Cl$_8$FeLi$_6$ in Fm$\bar{3}$m by PBEsol+DMFT at 600 K → magnetic ions' share of the states at the poorer edge of that gap 95 %
AsB$_2$Sb in P$\bar{4}$m2, external pressure of 4 GPa by PBEsol+D3(BJ) → theoretical band gap 0.69 eV
ThTcRuP2 in P4/nmm by r2SCAN meta-GGA → theoretical band gap 0.00 eV
cubic antiperovskite BrK$_3$O by DFT (PBEsol) → lowest optical phonon at the zone centre (negative if imaginary) 50.36 cm⁻¹
ordered AlP$_{0.5}$Sb$_{0.5}$ in P3m1 by DFT (PBEsol) (remark: doubtful) → mean lattice thermal conductivity at 300 K 25.03 W/(m K), lattice thermal conductivity along the c axis at 300 K 16.39 W/(m K), mean lattice thermal conductivity at 300 K with a single isotope of each element 25.34 W/(m K)
N$_2$S$_3$Sc$_2$Zr$_2$ in R$\bar{3}$m by r2SCAN meta-GGA → width of the hyperbolic range of photon energy 0.90 eV, chroma C* 22, lightness L* 58, redness a* 4, yellowness b* 22, least plasma energy over polarisations 0.87 eV
PtCu3 in P2/m by DFT (PBEsol) (remark: doubtful: it includes the strain energy of another functional's geometry) → energy of formation -0.06 eV per atom [measured: PtCu3 (Pm-3m): formation enthalpy = -43.2 kJ/mol, or -0.112 eV per atom]
ordered LiI$_{0.75}$Cl$_{0.25}$ in Pm$\bar{3}$m by DFT (PBE) → mean electronic relative permittivity 3.779, long-wavelength refractive index (mean over directions) 1.944, birefringence (extraordinary less ordinary index) 0.000
KO$_3$Pd$_2$ in R$\bar{3}$m by r2SCAN with independent particles and r2SCAN's gap, where absorption reaches 1 per μm (remark: by direct transitions alone, 0.32 eV above the indirect gap) → photon energy at which absorption reaches 1 per μm 0.96 eV
orthorhombic S$_3$Sb$_2$ by r2SCAN meta-GGA → net moment 0.00 μB per atom
CN$_2$NbTa$_2$ in Amm2 by r2SCAN meta-GGA → lowest optical phonon at the zone centre (negative if imaginary) 166.1 cm⁻¹, electron-phonon coupling constant λ 0.342, electrons' mean free path at 300 K 8.608 nm
GeIn$_4$La$_3$ in I4/mcm by PET-OMAD-S (machine-learned potential) → volume 27.3 Å³ per atom